formula, space group, functional, V/N [Å³ per atom], measured
zinc-blende BP, F-43m, PBEsol, 11.6, volume = 11.77 Å³/atom (diffraction)
Pb(BH4)2, Pa-3, r2SCAN, 9.3, -
NbTaC, P3m1, MACE-MPA-0 (machine-learned potential), 13.9, -
V2O5, C2/m, r²SCAN+rVV10, 13.0, V2O5 (Pmmn): volume = 12.65 Å³/atom (diffraction)
zinc-blende InP, F-43m, LDA, 24.7, volume = 25.03 Å³/atom (diffraction)
CoZrGe, Pnma, r2SCAN, 15.6, -
double perovskite NbCoSr2O6, Fm-3m, r²SCAN+U, 11.7, -
ordered PdIn0.5Ga0.5, P63/mmc, PBEsol, 16.8, -
HgCs2O2, I4/mmm, r²SCAN+rVV10, 27.4, volume = 27.46 Å³/atom (diffraction)
WY6O12, R-3, HSE06, 13.4, volume = 13.48 Å³/atom (diffraction)
PbI2, P42/nmc, r²SCAN+rVV10, 41.4, PbI2 (R-3m): volume = 41.84 Å³/atom (diffraction)
PdMgLi2O3, Pmmn, r2SCAN, 10.2, -
HfLi2O3, C2/c, r2SCAN, 9.9, -
NiAs-type BiPt, P63/mmc, r2SCAN, 23.0, volume = 22.13 Å³/atom (diffraction)
PbCl2, Fm-3m, r2SCAN, 28.7, PbCl2 (Pnma): volume = 25.91 Å³/atom (diffraction)
Bi2Ti2K2O, I4/mmm, r2SCAN, 25.1, -